First-principles data

Experiment gives CuAl (C2/m) a resistivity of 8.7 μΩ cm (295 K). r²SCAN gives CuAl (P-6m2, #187) a bulk resistivity at room temperature of 7.1 micro-ohm cm.
Experiment gives MgAg (Pm-3m) a resistivity of 4.873 μΩ cm. GGA-PBEsol gives B2 MgAg (Pm-3m) a bulk resistivity at room temperature of 3.8 micro-ohm cm.
GGA-PBEsol predicts that Ta3W (P4/mmm, #123) (in the WMo3 lattice) has a bulk resistivity at room temperature of 6.8 micro-ohm cm.
r²SCAN gives ε-zirconium dihydride (-3.6% [100] uniaxial strain, lateral dimensions fixed) a bulk resistivity at room temperature of 16.7 micro-ohm cm.
GGA-PBEsol gives rock-salt YSe (Fm-3m) (+1% biaxial strain in the (001) plane) a bulk resistivity at room temperature of 34.7 micro-ohm cm.
r²SCAN predicts that rock-salt scandium antimonide has a bulk resistivity at room temperature of 16.8 micro-ohm cm.
In experiments on Mo (Im-3m) at ambient pressure, the resistivity is 5.17 μΩ cm (273 K). r²SCAN predicts that Mo (Im-3m) (at 10 GPa) has a bulk resistivity at room temperature of 4.7 micro-ohm cm.
GGA-PBEsol gives Mo2WTa (Fm-3m, #225) (remark: doubtful) a bulk resistivity at room temperature of 4.7 micro-ohm cm.
GGA-PBEsol predicts that TiTaW2 (P4mm) has a bulk resistivity at room temperature of 17.0 micro-ohm cm.
When HfB2 (P6/mmm) is measured, the resistivity is 8.8 μΩ cm (293 K). GGA-PBEsol predicts that AlB2-type HfB2 (P6/mmm) has a bulk resistivity at room temperature of 4.8 micro-ohm cm.
r²SCAN gives SrMg4Ge (Cmcm) a bulk resistivity at room temperature of 18.5 micro-ohm cm.
GGA-PBEsol gives TiTa2C3 (P-3m1, #164) a bulk resistivity at room temperature of 15.5 micro-ohm cm.